DFT results

r2SCAN+rVV10 run on monoclinic Ba6RhI3Br2 [#12] finished: g(E_F) = 0.25 per eV per atom
revPBE+D3 run on orthorhombic Re2O7 [#19] (remark: D3 may have made this false) finished: cell parameter a = 5.530 Å, unit-cell parameter b = 12.706 Å, cell length c = 15.350 Å; vs experiment: a = 5.448, b = 12.508, c = 15.196 Å (diffraction, on the paper's own axes)
hybrid DFT (HSE06) run on triclinic LiLa4Mn3O12 [#2] finished: calculated E_g (one spin channel) = 4.12 eV
r2SCAN+rVV10 run on monoclinic Ba12RhPt5 [#12] finished: bulk modulus K = 15 GPa
WC run on rhombohedral BaGeO3 [#148] finished: calculated lowest direct band-gap energy E_dir = 3.588 eV
DFT (PBEsol) run on rhombohedral MgZnC [#166], (2,2) superlattice finished: calculated energy band gap = 0.15 eV
r2SCAN+U run on Na4FeO4 [P-1] finished: volume = 13.2 A^3/atom; vs experiment: volume 13.48 Å³/atom (diffraction)
r2SCAN+SOC run on Sc2Mo3Si4 [Pnma] (remark: The undoped crystal's own electrons and holes change the coefficient by 10 μV/K or more up to 10²¹ per cm³ at 300 K, up to 10²¹ at 600 K and up to 10²¹ at 900 K, and the second set's often at heavier doping and lower temperature too. Those values, of which some even have their sign reversed, hang on the overlap, and on giving electrons and holes the same relaxation time. HSE06 gives these bands no gap) finished: thermoelectric power of the undoped crystal parallel to the a axis at 300 K = -41 μV K⁻¹, thermoelectric power of the undoped crystal parallel to the a axis at 600 K = -74 μV K⁻¹, thermoelectric power of the undoped crystal parallel to the a axis at 900 K = -81 μV K⁻¹, Seebeck tensor component S_bb at 300 K without doping = 34 μV K⁻¹, Seebeck tensor component S_bb at 600 K without doping = 44 μV K⁻¹, Seebeck tensor component S_bb at 900 K without doping = 45 μV K⁻¹
r2SCAN+rVV10 run on P4/mbm YB4(100) on P4/mmm MnPt(110) finished: work of separation = 3.17 J m⁻², minimum interfacial distance = 2.12 Å, work function of YB4 minus that of MnPt = -0.771 eV
DFT (r2SCAN) run on AlB2-type MnB2, at a temperature of 600 K (remark: metallic, and in good metals electrons carry most of the heat; by PBEsol, their part is 27 W/(m K) at 300 K; the lattice part leaves out scattering by electrons, so may be too high) finished: phonon thermal conductivity (κ_ph) = 31 W/(m·K), lattice thermal conductivity κ_l in the absence of isotopic disorder = 34 W/(m·K), polycrystalline lattice thermal conductivity (100 nm grain size) = 20 W/(m·K), thermal diffusivity α (lattice only) = 6.8 mm²/s, C_V per unit volume = 4.60 MJ/(m³ K), heat-capacity-weighted mean anharmonic linewidth relative to frequency (%) = 1.2
r2SCAN+rVV10 run on monoclinic NdCuTe2 [#14] finished: density ρ = 7.13 g cm⁻³, decomposition energy ΔE_d (compound minus competing phases) = 35 meV per atom
DFT (r2SCAN) run on tetragonal Sc5Pt2Pb [#140], spin-restricted finished: formation enthalpy = -0.90 eV atom⁻¹
DFT (PBEsol) run on A15 Cr3Pt [#223], at 6 GPa finished: lowest zone-centre optic mode frequency (negative when imaginary) = 89.83 1/cm
r2SCAN+SOC run on SrNiC2 [Amm2] (remark: The undoped crystal's own electrons and holes change the coefficient by 10 μV/K or more up to 10¹⁹ per cm³ at 300 K, up to 10²⁰ at 600 K and up to 10²¹ at 900 K, and the second set's often at heavier doping and lower temperature too. Those values, of which some even have their sign reversed, hang on the gap, and on giving electrons and holes the same relaxation time. r2SCAN usually makes a gap too narrow. HSE06 gives these bands a gap of 0.51 eV) finished: undoped electrical conductivity over relaxation time at 300 K = 0.24 ×10¹⁸ per Ω m s, undoped electrical conductivity over relaxation time at 600 K = 2.2 ×10¹⁸ per Ω m s, undoped electrical conductivity over relaxation time at 900 K = 6.2 ×10¹⁸ per Ω m s
r2SCAN+SOC run on orthorhombic TiSe5 [#63], free carriers (electrons) (remark: The undoped crystal's own electrons and holes change the coefficient by 10 μV/K or more up to 10¹⁹ per cm³ at 300 K, up to 10²⁰ at 600 K and up to 10²⁰ at 900 K, and the second set's often at heavier doping and lower temperature too. Those values hang on the gap, and on giving electrons and holes the same relaxation time. r2SCAN usually makes a gap too narrow) finished: thermopower at 900 K for a doping level of 1e+19 cm⁻³ = -16 μV K⁻¹, thermopower at 900 K for a doping level of 1e+20 cm⁻³ = -128 μV K⁻¹, thermopower at 900 K for a doping level of 1e+21 cm⁻³ = -116 μV K⁻¹
DFT (PBEsol) run on tetragonal AgHg2GaO4 [#121] finished: formation enthalpy = -0.68 eV atom⁻¹
a dielectric-dependent hybrid+SOC run on SrZrxSn1−xO3 (x = 0.5)/KTaO3, coherently strained to (001)-oriented KTaO3 (remark: this method failed a lab check: barrier for electrons) finished: conduction band discontinuity ΔE_c (positive if higher in KTaO3) = -2.616 eV
r2SCAN+rVV10 run on film of Au (111) on SnO (001) finished: interfacial separation = 2.37 Å
MACE-MPA-0 (machine-learned potential) run on orthorhombic Ba4Sr6PdRh [#47] finished: lowest zone-centre optic mode frequency (negative when imaginary) = 16.60 1/cm
DFT (r2SCAN) run on monoclinic Rb2TlInO4 [#10], -2% isotropic strain within the (010) plane finished: cell parameter a = 5.803 Å, unit-cell parameter b = 3.470 Å, cell length c = 6.564 Å, density ρ = 7.283 g cm⁻³, mean nearest-neighbor separation = 2.367 Å, minimum distance from In to its nearest neighbors = 2.181 Å
DFT (r2SCAN) run on orthorhombic CaAuCd [#62] finished: bulk modulus K = 61 GPa
r2SCAN+rVV10 run on Cs2LiIrBr6 [P-3m1] finished: electron effective mass m_n* (density of states) = 3.9 m_e, N_c at 300 K = 2e+20 cm^-3, energy separation to the next conduction band = 0.35 eV, hole effective mass = 3.1 m_e, hole DOS mass m_dh = 6.3 m_e, N_v at 300 K = 4e+20 cm^-3
DFT (PBEsol) run on tetragonal ordered InP0.25Sb0.75 [#115] finished: lowest zone-centre optic mode frequency (negative when imaginary) = 33.67 1/cm
r2SCAN+rVV10 run on orthorhombic Sr2ZrTe4 [#55] finished: average partial charge on strontium by Bader partitioning = 1.47 e, average partial charge on zirconium by Bader partitioning = 1.88 e, average partial charge on tellurium by Bader partitioning = -1.21 e